At the r2SCAN+rVV10 level, TeI<sub>2</sub> (tellurium diiodide) (P-3m1) shows a ρ<sub>calc</sub> of 4.80 g/cc, a formation energy ΔE<sub>cp</sub> relative to the most competing phases of 54 meV/atom and an atomisation energy per atom of 1.86 eV atom⁻¹.
At the PBEsol+DMFT at 600 K with a fixed double counting, paramagnetic level, ZrMn2Pt3Sb3 (Imm2) (double counting: fixed, kelvin: 600) shows a DMFT gap in the paramagnetic phase of 0.0 eV, a maximum single-axis long-lived local moment of the paramagnetic phase from DMFT of 4.1 μ_B and a maximum DMFT instantaneous local moment √⟨m_z²⟩ of 4.15 μ_B.
According to r²SCAN, a Ta<sub>2</sub>Co(211) slab (I4/mcm) (NSP calculation) has a workfunction of 4.4 eV.
Experimentally, Cs2Li2GeO4 (P-1) has a volume of 16.72 Å³/atom (diffraction). According to GGA-PBE, Cs<sub>2</sub>Li<sub>2</sub>GeO<sub>4</sub> (P-1) has a V/N of 18 Å^3/atom.